Simulation summary

the (001) As₂CuMn₂O₈ surface (space group P-1, #2) (18.5 Å film) was studied in DFT (r2SCAN), where its surface electron affinity equals 5.67 eV.
The O self-interstitial in brookite O₂Ti (space group Pbca, #61) was studied in r2SCAN with HSE06 band edges (remark: further charges may be stable), where its transition level above valence band (+4/+3) equals 0.41 eV, its transition level below conduction band (+4/+3) equals 3.45 eV, its transition level below conduction band (+3/+2) equals 3.02 eV, its transition level above valence band (+2/0) equals 1.11 eV and its transition level below conduction band (+2/0) equals 2.76 eV.
Y6CO3N2 (space group C2/m) was studied in DFT (r2SCAN), where its plasma frequency equals 4.88 eV, its rms Fermi velocity equals 8.24 ×10⁵ m/s, its resistivity times mean free path equals 17.3 ×10⁻¹⁶ Ω m², its lowest plasma frequency equals 4.60 eV, its highest plasma frequency equals 5.05 eV and its resistivity times mean free path along best axis equals 16.5 ×10⁻¹⁶ Ω m².
the (001) CaFeO₄Sc surface (space group P2₁/m, #11) was studied in r2SCAN+U, where its surface ionization energy equals 4.82 eV.
HfIn₂S₃ (space group P2₁/m, #11) was studied in r2SCAN+rVV10, where its field gradient Vzz (Hf) equals 1.49 ×10²¹ V/m², its quadrupole coupling size (Hf) equals 121 MHz and its highest NQR line (Hf) equals 25.2 MHz.
Within DFT (r2SCAN), AgAl₄Mg (space group C2/m, #12) is found to have a width of hyperbolic range of 0.00 eV and a mean interband ε2 from 800 to 2500 nm of 53.
CoGa₅Tb (space group P4/mmm, #123) was studied in DFT (r2SCAN) (remark: metallic, and in good metals electrons carry most of the heat), where its bulk over shear modulus equals 1.56, its longitudinal sound speed equals 4.77 km/s, its transverse sound speed equals 2.81 km/s, its mean sound speed equals 3.11 km/s, its Debye temperature equals 361 K and its minimum lattice thermal conductivity equals 0.88 W/(m K).
Within DFT (r2SCAN), Sc4TiPd5 (space group P4/mmm) is found to have a colour CIELAB (L*) of 71, a colour CIELAB (a*) of 11, a colour CIELAB (b*) of 21 and a colour CIELAB (C*) of 24.
PdRb₂Te₂ (space group Immm, #71) was studied in hybrid DFT (HSE06), where its computed band gap equals 1.10 eV.
Within r2SCAN+rVV10, AlPS₂Se₂ (space group P222, #16) is found to have a volume of 27.1 Å³/atom.
the In₀.₂₅Ga₀.₇₅As₀.₆₈₇₅P₀.₃₁₂₅–Al₀.₂₅Ga₀.₇₅As₀.₅P₀.₅ heterointerface, (001) orientation, at the in-plane lattice constant of GaAs was studied in HSE06+SOC, where its electron barrier from the first layer into the second equals 0.276 eV, its hole barrier from the first layer into the second equals 0.224 eV, its computed first layer's gap equals 1.308 eV and its computed second layer's gap equals 1.807 eV.
MgAu4Zn2Al (space group R-3m) was studied in DFT (r2SCAN), where its absorption of a small sphere in water (400 to 700 nm) equals 9.0 μm²/μm³ and its absorption of a small sphere in water (700 to 1350 nm) equals 2.8 μm²/μm³.
Within r2SCAN+rVV10, CsLaIn2Br6 (space group R3) is found to have an electron mass (in the ab plane) of 30 m_e and an electron mass (along c) of 40 m_e.
Ag2CuCoF6 (space group P21/c) was studied in r2SCAN+U shifted to the HSE06 gap, where its onset of direct absorption at 1 per μm equals 3.41 eV, its computed onset above band gap equals 0.39 eV, its onset of direct absorption at 10 per μm equals 3.93 eV, its direct absorption at 589 nm equals 0.00 per μm and its efficiency of an ideal solar cell 0.5 μm thick by direct absorption equals 1.7 %.
Within DFT (r2SCAN), the (100) surface of C15 GdFe2 (space group Fd-3m) (ending in half a plane of Gd over 2 Fe) is found to have a moment within spheres of topmost atoms (Gd) of 7.58 μB and a moment within spheres of topmost atoms (Fe) of 2.81 μB.
amorphous As₅Se₆₈Te₂₇ was studied in r2SCAN+rVV10 (remark: a learned potential made the glass; this method failed its lab check; its conductivities tend to be low), where its Allen-Feldman thermal conductivity at 300 K equals 0.135 W/(m K) and its thermal diffusivity at 300 K equals 0.109 mm²/s.
Within r2SCAN+U, Mn₅O₁₂Si (space group P-1, #2) (remark: the magnetic order is undecided) is found to have a magnetic moment of 0.00 μB/atom.
Pt₃RhSi₄Zr₂ (space group P-4m2, #115) was studied in DFT (r2SCAN), where its volume equals 15.9 Å³/atom.
Within r2SCAN+rVV10 with HSE06 band edges, a Pt(110) [Fm-3m]/Sb₂S₃(100) [Pnma] stack (remark: this method failed a lab check: a barrier's change between two metals on one substrate) is found to have an electron barrier of 1.07 eV and a hole barrier of 0.72 eV. Experimentally, Pt on Sb2S3 has a Schottky barrier for electrons of 0.59 eV (n-type, chemically deposited polycrystalline film, measured at 1 MHz).
Au(111) on YVO4(110) (zircon structure) was studied in r2SCAN+rVV10, where its spacing equals 2.52 Å.
HfMoS₃Te (space group P3m1, #156) (at 4 GPa) was studied in rVV10, where its lowest optical phonon at the zone centre (negative if imaginary) equals 29.89 cm⁻¹.
MoN₃Y (space group C2/c, #15) was studied in DFT (r2SCAN), where its elastic constant (C46) equals 7.1 GPa.
Within DFT (r2SCAN), the (112) AgEuF₄ surface (space group I4₁/amd, #141) is found to have a surface energy of 0.44 J/m2.
Within r2SCAN+rVV10, InTe₃YZn (space group Pnma, #62) is found to have a field gradient Vzz (Y) of 2.77 ×10²¹ V/m², a field gradient's asymmetry (Y) of 0.47, a field gradient Vzz (Zn) of -1.82 ×10²¹ V/m², a field gradient's asymmetry (Zn) of 0.72, a quadrupole coupling size (Zn) of 5.38 MHz and a highest NQR line (Zn) of 1.49 MHz.
Within r2SCAN with HSE06 band edges, a vacancy on the In sublattice in bixbyite In₂O₃ (site 24d at 0.28 0 0.25, in the growth that favours it most) (remark: further charges may be stable) is found to have a formation energy with Fermi level in mid gap of 5.68 eV.
F₆Hg₃MoTe₂ (space group C2/m, #12) was studied in r2SCAN+U+rVV10, where its Curie temperature equals 0.66 K, its mean field temperature equals 0.97 K, its Curie Weiss temperature equals 0.97 K and its magnon bandwidth equals 0.56 meV.
Within r2SCAN+SOC, AgAuF₆Pd (space group P4₂nm, #102) (remark: The undoped crystal's own electrons and holes change the coefficient by 10 μV/K or more up to 10¹⁸ per cm³ at 300 K, up to 10²⁰ at 600 K and up to 10²¹ at 900 K, and the second set's often at heavier doping and lower temperature too. Those values, of which some even have their sign reversed, hang on the gap, and on giving electrons and holes the same relaxation time. r2SCAN usually makes a gap too narrow. HSE06 gives these bands a gap of 1.04 eV; The holes are so heavy that they may hop rather than move in bands, which the calculation assumes) is found to have a undoped Seebeck coefficient with scattering by density of states (300 K) of -768 μV/K, a undoped Seebeck coefficient with scattering by density of states (600 K) of -426 μV/K and a undoped Seebeck coefficient with scattering by density of states (900 K) of -302 μV/K.
Within DFT (r2SCAN), Hf₁₂In₃Mg (space group P4/mmm, #123) is found to have a reflectance (450 nm) of 53 %, a reflectance (550 nm) of 58 %, a reflectance (633 nm) of 61 % and a reflectance (650 nm) of 61 %.
Within r2SCAN+rVV10, Ag(111) [Fm-3m] on a K₂Te(111) [Fm-3m] substrate (remark: this method failed a lab check: work of separation) is found to have a work of separation of 0.457 J/m².
Within hybrid DFT (HSE06), O₆PuU₂ (space group Immm, #71) is found to have a sizes of the largest moments within atomic spheres (Pu) of 3.76 μB and a sizes of the largest moments within atomic spheres (U) of 1.69 μB.
Electrons in Cs4CdSb2Cl12 (space group R-3m) was studied in r2SCAN+SOC, where its Seebeck coefficient at 900 K (doping 1e+18 per cm³) equals -635 μV/K, its Seebeck coefficient at 900 K (doping 1e+19 per cm³) equals -436 μV/K, its Seebeck coefficient at 900 K (doping 1e+20 per cm³) equals -240 μV/K and its Seebeck coefficient at 900 K (doping 1e+21 per cm³) equals -43 μV/K.
GeMgO₃ ilmenite was studied in DD-RSH-CAM with spin-orbit coupling, where its computed band gap equals 7.67 eV. In the lab, GeMgO3 (Pbca) shows an optical gap of 5.68 eV (polycrystal, 295 K, diffuse reflectance).